Simulation summary

At the r2SCAN level, ReEu2CaO6 (P21/c, #14) shows an atomic volume of 13 Å³/atom.

At the PBEsol level, Mg4Ir3 (R-3m, #166) shows an atomic volume of 16 Å³/atom.

According to r2SCAN, Pt7Mn3 (C2/m, #12) (-2% [010] uniaxial strain) has an atomic volume of 15 Å³/atom.

At the PBEsol level, rock-salt MgO shows an atomic volume of 9 Å³/atom. In experiments on it, the volume is 9.34 Å³/atom (diffraction).

At the rVV10 level, ordered NiBr0.5Cl1.5 (P-1, #2) (P-1 configuration, 43% heteroatomic pairs) (remark: doubtful: it relaxed to a cell whose proportions differ from the given one's by over 8%) shows an atomic volume of 22 Å³/atom.

According to r2SCAN, ordered In0.5Ga0.5N (R3m, #160) ((0001) biaxial strain, ε = +2%) has an atomic volume of 14 Å³/atom.

According to r2SCAN, PuMn2 (R-3m) has an atomic volume of 18 Å³/atom. In the lab, PuMn2 (Fd-3m) shows a volume of 16.14 Å³/atom (diffraction).

At the AM05 level, ordered Ga0.5Al0.5P (R3m, #160) shows an atomic volume of 20 Å³/atom.

According to r2SCAN, Mg3BAsO3 (P63/mmc) has an atomic volume of 14 Å³/atom.

At the r2SCAN level, Tl2Ba2O5 (Ima2, #46) ((001) biaxial strain, ε = -1.2%) shows an atomic volume of 18 Å³/atom. Measurements on unstrained Tl2Ba2O5 (Pnma) find a volume of 18.17 Å³/atom (diffraction).

According to r2SCAN-L, CsO4I (F-43m, #216) has an atomic volume of 24 Å³/atom. Experiment gives CsO4I (Pnma) a volume of 21.20 Å³/atom (diffraction).

At the r2SCAN level, Mo6DyS8 Chevrel phase shows an atomic volume of 18 Å³/atom.

According to SG4, LuCsO2 (R-3m, #166) has an atomic volume of 17 Å³/atom.

According to r2SCAN, YCuOSe (P4/nmm) has an atomic volume of 16 Å³/atom.

According to r2SCAN+D4, Ag3K3P2 (R-3m, #166) has an atomic volume of 26 Å³/atom.

According to HSE06+D3, Ru2TiGe (Fm-3m) has an atomic volume of 13 Å³/atom.

According to r2SCAN+U, V6Li2O15 (C2/m, #12) has an atomic volume of 11 Å³/atom. In experiments on it, the volume is 11.55 Å³/atom (diffraction).

At the r2SCAN level, Hf3NiGe3 (C2/m) shows an atomic volume of 17 Å³/atom.

At the PBEsol level, BiHgRbBrCl5 (P1, #1) shows an atomic volume of 34 Å³/atom.

According to r2SCAN+rVV10, PaCsSe2Cl (P21/m, #11) has an atomic volume of 36 Å³/atom.

At the r2SCAN+rVV10 level, RbCeSe4 (P4/nbm) shows an atomic volume of 29 Å³/atom.

At the r2SCAN+rVV10 level, RuGa2OS2 (Pbcm, #57) shows an atomic volume of 15 Å³/atom.

At the r2SCAN level, ZrNbO4 (P-1) shows an atomic volume of 11 Å³/atom.

At the PET-OMAD-S (machine-learned potential) level, La2Pd2O5 (P42/m) shows an atomic volume of 14 Å³/atom. In the lab, it shows a volume of 14.05 Å³/atom (diffraction).

According to PBEsol, Ni2Ru3Mo (Amm2, #38) has an atomic volume of 13 Å³/atom.

At the PBEsol level, W2C (P-31m) (+1% biaxial strain in the (11-20) plane) shows an atomic volume of 12 Å³/atom.

According to HSE06+D3, C6H4F4Br2As2 (P-1, #2) has an atomic volume of 17 Å³/atom.

At the r2SCAN level, BiRh2Y5 (I4/mcm, #140) shows an atomic volume of 26 Å³/atom.

At the r2SCAN+D4 level, InTe (R3m, #160) shows an atomic volume of 36 Å³/atom. Experiment gives InTe (Fm-3m) a volume of 29.22 Å³/atom (diffraction).

At the r2SCAN level, NbCs2F6 (Cmcm, #63) shows an atomic volume of 19 Å³/atom. Experimentally, NbCs2F6 (P-3m1) has a volume of 19.50 Å³/atom (293 K, diffraction).

At the r2SCAN level, RaZnAsF (P4/nmm) shows an atomic volume of 23 Å³/atom.

According to r2SCAN+D3(BJ), Ga7InTe2Se6 (P3m1, #156) (6 GPa) has an atomic volume of 23 Å³/atom.